{"formula": "Co4Pt3 intermetallic", "sg": "I4/mmm", "xc": "PBEsol+DMFT", "coefficient of the T-linear term in the electronic heat capacity [mJ/(mol K²)]": 173.32}
{"formula": "Cs2IrO12Te3", "sg": "C2/m", "xc": "r²SCAN", "entropy of lattice vibrations at 50 K [J/(mol K)]": 43, "entropy of lattice vibrations at 100 K [J/(mol K)]": 121, "entropy of lattice vibrations at 200 K [J/(mol K)]": 270, "entropy of lattice vibrations at 298 K [J/(mol K)]": 394, "entropy of lattice vibrations at 600 K [J/(mol K)]": 662, "entropy of lattice vibrations at 1000 K [J/(mol K)]": 880}
{"formula": "calcium silver antimonide (CaAgSb)", "sg": "P6_3mc", "xc": "PET-OMAD-S (machine-learned potential)", "298.15 K entropy [J/(mol K)]": 123.42}
{"formula": "Ca4(CN2)N2", "sg": "Pnma", "xc": "r²SCAN", "molar heat capacity at constant volume at 50 K [J/(mol K)]": 25.2, "molar heat capacity at constant volume at 100 K [J/(mol K)]": 81.0, "molar heat capacity at constant volume at 200 K [J/(mol K)]": 146.7, "molar heat capacity at constant volume at 298 K [J/(mol K)]": 174.6, "molar heat capacity at constant volume at 600 K [J/(mol K)]": 203.4, "molar heat capacity at constant volume at 1000 K [J/(mol K)]": 215.1}
{"formula": "V6Mo5Ru", "sg": "Immm", "xc": "r²SCAN", "energy above the ground-state hull [meV atom⁻¹]": 0.0, "E_coh [eV per atom]": 5.41, "DOS at E_F [per eV per atom]": 0.55, "Sommerfeld constant without mass enhancement [mJ/(mol K²)]": 15.5, "theoretical density [g/cm^3]": 8.69}
{"formula": "titanium gallium germanide (Ti2GaGe3)", "case": "thin (010)-oriented layer, about 11 Å thick (on the ordered crystal's own axes)", "xc": "PBEsol+DMFT", "coefficient of the T-linear term in the electronic heat capacity [mJ/(mol K²)]": 10.794}
{"formula": "orthorhombic IrV", "xc": "r²SCAN", "lowest Γ-point phonon frequency excluding acoustic modes (imaginary reported as negative) [1/cm]": 121.2, "average linear CTE at 300 K [10⁻⁶/K]": 6.561, "heat-capacity-weighted average of the mode Grüneisen parameters at 300 K": 2.037, "Cp (300 K) [J/(mol K)]": 47.38, "298.15 K entropy [J/(mol K)]": 60.16}
{"formula": "SeTeV", "sg": "P-1", "xc": "r2SCAN+rVV10", "energy above the ground-state hull [meV atom⁻¹]": 116, "E_coh [eV per atom]": 4.02, "DOS at E_F [per eV per atom]": 0.32, "Sommerfeld constant without mass enhancement [mJ/(mol K²)]": 2.28, "theoretical density [g/cm^3]": 6.06, "ΔH_f (incl. SOC) [eV per atom]": -0.636}
{"formula": "ordered Ba0.5Ca0.5Te", "sg": "R-3m", "xc": "r2SCAN+rVV10", "entropy of lattice vibrations at 50 K [J/(mol K)]": 15.6, "entropy of lattice vibrations at 100 K [J/(mol K)]": 39.6, "entropy of lattice vibrations at 200 K [J/(mol K)]": 70.6, "entropy of lattice vibrations at 298 K [J/(mol K)]": 89.8, "entropy of lattice vibrations at 600 K [J/(mol K)]": 124.2, "entropy of lattice vibrations at 1000 K [J/(mol K)]": 149.6}
{"formula": "nickel aluminum phosphide (Ni12AlP3)", "sg": "P4/mmm", "case": "at 12 GPa", "xc": "PBEsol+DMFT", "coefficient of the T-linear term in the electronic heat capacity [mJ/(mol K²)]": 23.71}
{"formula": "As2BaGe", "sg": "I-42d", "xc": "r2SCAN+rVV10, harmonic", "upper-to-lower edge frequency ratio of the lowest phonon band gap (r2SCAN, 1 if no gap)": 1.06, "zero-point vibrational energy (ZPVE) from the r2SCAN meta-GGA [meV atom⁻¹]": 25.2, "vibrational contribution to the entropy at 298 K using the r²SCAN functional [J/(mol K)]": 163.2}
{"formula": "Co4Cu3 intermetallic", "sg": "I4/mmm", "case": "on the lattice of Co4Pt3", "xc": "PBEsol+DMFT", "coefficient of the T-linear term in the electronic heat capacity [mJ/(mol K²)]": 187.46}
{"formula": "Ca2RuO5", "sg": "C2", "xc": "PET-OMat, harmonic, on a structure that the potential relaxed and DFT didn't", "MLIP ratio of the top to the bottom of the first phonon gap (1 if gapless)": 1.09, "ZPE (MLIP) [meV atom⁻¹]": 56.6, "vibrational entropy at 298 K from a machine-learning potential [J/(mol K)]": 182.4}
{"formula": "C2NZr3", "sg": "I4/mmm", "xc": "PET-OMAD-S (machine-learned potential)", "lowest Γ-point phonon frequency excluding acoustic modes (imaginary reported as negative) [1/cm]": 175.6, "average linear CTE at 300 K [10⁻⁶/K]": 5.839, "heat-capacity-weighted average of the mode Grüneisen parameters at 300 K": 1.548, "Cp (300 K) [J/(mol K)]": 114.96, "298.15 K entropy [J/(mol K)]": 106.08}
{"formula": "B2BaO6Zn2", "sg": "P2_12_12_1", "xc": "r²SCAN", "300 K volume [Å³ per atom]": 12.78, "density ρ at T = 300 K [g/cm^3]": 4.56, "static bulk modulus [GPa]": 74, "bulk modulus K at T = 0 K [GPa]": 71, "bulk modulus K at T = 300 K [GPa]": 69, "Cp at 300 K [J/(mol K)]": 187, "lab value": "volume = 12.63 Å³/atom (diffraction)"}
{"formula": "nickel rhodium selenide (NiRh3Se8)", "sg": "C2/m", "xc": "r2SCAN+rVV10", "energy above the ground-state hull [meV atom⁻¹]": 51, "E_coh [eV per atom]": 4.10, "DOS at E_F [per eV per atom]": 0.47, "Sommerfeld constant without mass enhancement [mJ/(mol K²)]": 13.2, "theoretical density [g/cm^3]": 7.25}